Calculated properties

When a Th6Mg23(100) slab (Fm-3m) (top layer a half-occupied layer of Mg, then Th) is calculated with r²SCAN, the surface energy is 0.9 J/m².

We ran r²SCAN on Ba2Rh4InSn (P-3m1) and found that its permittivity at 633 nm (ε1) is 0.89 and its permittivity at 633 nm (ε2) is 11.

We ran LAK on TlNaBi2Ti4O12 (Amm2) (remark: doubtful: it includes the strain energy of another functional's geometry) and found that its energy of formation is -2.6 eV per atom.

When Zr3TiSi4 (Pm) is calculated with MACE-MPA-0 (machine-learned potential), the shear modulus (Hill average) is 100.0 GPa, the Young's modulus (Hill average) is 245.4 GPa, the Poisson's ratio (Hill average) is 0.227, the longitudinal speed of sound in a polycrystal is 7.302 km/s, the transverse speed of sound in a polycrystal is 4.341 km/s and the elastic Debye temperature is 556.9 K.

When AlNbO4 (Cmmm) is calculated with r2SCAN+D3(BJ), the lowest optical phonon at the zone centre (negative if imaginary) is -50.65 cm⁻¹, the mean electronic relative permittivity is 4.701 and the long-wavelength refractive index (mean over directions) is 2.168.

When BaGeS3 (C2/m) is calculated with r2SCAN+rVV10 shifted to the HSE06 gap, the refractive index at long wavelengths is 2.27, the electronic permittivity is 5.14, the refractive index at 589 nm is 2.37, the birefringence at long wavelengths is 0.141, the birefringence at 589 nm is 0.162 and the Abbe number is 17.

When the O-terminated diamond (100)–Ni interface is calculated with r²SCAN, the interface energy is -1.20 J/m².

We ran BLYP on Lu2NSeF (C2/m) (remark: doubtful: it includes the strain energy of another functional's geometry) and found that its energy of formation is -2.3 eV per atom.

We ran r²SCAN on EuSO4 (Pnma) and found that its quadrupole coupling size (S) is 0.993 MHz and its highest NQR line (S) is 0.561 MHz.

When a missing cadmium atom in Ag2CdZn3Ga2S8 (P1) is calculated with r2SCAN with HSE06 band edges (remark: further charges may be stable), the transition level above valence band (-1/-2) is 1.05 eV and the transition level below conduction band (-1/-2) is 1.61 eV.

We ran HSE06 on Au6Cu3Ga2 (P-1) and found that its calculated band gap is 0.0 eV.

When Cu3Fe2(SeO3)6 (P21/c) is calculated with r2SCAN+U, the nearest neighbours (Se–O) is 1.69 Å, the nearest neighbours (Cu–O) is 1.92 Å and the nearest neighbours (Fe–O) is 1.98 Å.

When KMg4Bi3 (R-3m) is calculated with r²SCAN, the volume is 32 Å³ per atom.

We ran r²SCAN on Ce3MnGaS7 (P63) and found that its mean Bader charge (Ce) is 1.92 e, its mean Bader charge (Mn) is 1.20 e, its mean Bader charge (Ga) is 1.31 e and its mean Bader charge (S) is -1.18 e.

We ran r²SCAN on Mo3CrB4 (Imm2) and found that its elastic constant (C11) is 528 GPa, its elastic constant (C12) is 156 GPa, its elastic constant (C13) is 174 GPa, its elastic constant (C22) is 555 GPa, its elastic constant (C23) is 171 GPa and its elastic constant (C33) is 557 GPa.

When TiRu2O6 (Pbcn) is calculated with r²SCAN, the largest atomic moment is 0.99 μB, the magnetisation is 0.00 T and the lead of parallel spins over the best other order is -92 meV per magnetic atom.

We ran r2SCAN+rVV10 with HSE06 band edges on a missing tellurium atom in BiSb3Te6 (R-3m) (Wyckoff position 18h (0.16, 0.84, 0.12)) (remark: further charges may be stable) and found that its zero phonon line (hole capture at charge +1) is 0.29 eV, its relaxation energy (hole capture at charge +1) is 0.19 eV, its mean phonon energy (hole capture at charge +1) is 12 meV, its lower bound on the Huang Rhys factor (hole capture at charge +1) is 16.2 and its classical barrier to nonradiative capture (hole capture at charge +1) is 0.01 eV.

We ran r²SCAN on NaV(NH3)O3 (P63) and found that its electron density of states mass is 30 m_e, its effective density of conduction states at 300 K is 4.2e+21 per cm³, its distance to the next conduction band is 0.00 eV, its hole mass is 7.0 m_e, its hole density of states mass is 6.3 m_e and its effective density of valence states at 300 K is 4e+20 per cm³.

When shandite Co3InSnS2 is calculated with r²SCAN, the distance to the next valence band is 0.51 eV.

When Sr4FeSnO8 (P4/mmm) is calculated with r2SCAN+U, the magnetisation is 0.24 T and the spin polarisation at Fermi level is 100 %.

We ran r²SCAN on LiPtGa2 (Fm-3m) and found that its volume is 14 Å³ per atom. Experimentally, LiPtGa2 (Fm-3m) has a volume of 13.87 Å³/atom (diffraction).

We ran r2SCAN with HSE06 band edges on a missing gallium atom in Ga4AsP3 (P-43m) (remark: further charges may be stable) and found that its unpaired electrons (charge +3) is 0.00, its unpaired electrons (charge +1) is 0.00, its unpaired electrons (charge -2) is 1 and its unpaired electrons (charge -3) is 0.00.

When scheelite-type CaMoO4 (I41/a) is calculated with r2SCAN+U, the bulk modulus is 85 GPa. When it is measured, the bulk modulus is 82 GPa (high-pressure X-ray diffraction).

When ScPdCuGa (F-43m) is calculated with r²SCAN, the reflectance (450 nm) is 32 %, the reflectance (550 nm) is 46 %, the reflectance (633 nm) is 65 % and the reflectance (650 nm) is 66 %.

We ran HSE06 on Ra(BF4)Cl (Pmn21) and found that its calculated band gap is 7.0 eV.

We ran r2SCAN+rVV10 shifted to the HSE06 gap on C10H16N2O8Pd (P1) and found that its refractive index at 589 nm (at 47° from a) is 1.63, its refractive index at 589 nm (at 11° from b) is 1.66 and its refractive index at 589 nm (at 35° from c) is 1.81.

We ran r2SCAN+rVV10 on TlHgAlCl4 (C2/m) and found that its nearest neighbours (Al–Cl) is 2.14 Å, its nearest neighbours (Tl–Cl) is 3.26 Å and its nearest neighbours (Tl–Hg) is 3.31 Å.

We ran r2SCAN+rVV10 on La2NICl2 (C2/m) and found that its energy of formation is -2.3 eV per atom.

When BiGaTe (Pm) is calculated with r²SCAN, the powder d is 40.1 pm/V, the largest d with pump and harmonic polarised alike is 64.6 pm/V and the Miller ratio is 0.055 pm/V.

We ran r²SCAN on Y2Au3Ga5 (Cmc21) and found that its mean Bader basin volume (Y) is 15.5 Å³, its mean Bader basin volume (Au) is 25.2 Å³ and its mean Bader basin volume (Ga) is 16.6 Å³.

We ran r²SCAN on MgNi2Ga (P4/mmm) and found that its lowest optical phonon at the zone centre (negative if imaginary) is 154.8 cm⁻¹.

When Co4Ag2AlSn (P4/mmm) (superlattice, 1/1 stacking) is calculated with LDA (remark: doubtful), the bulk modulus is 183 GPa.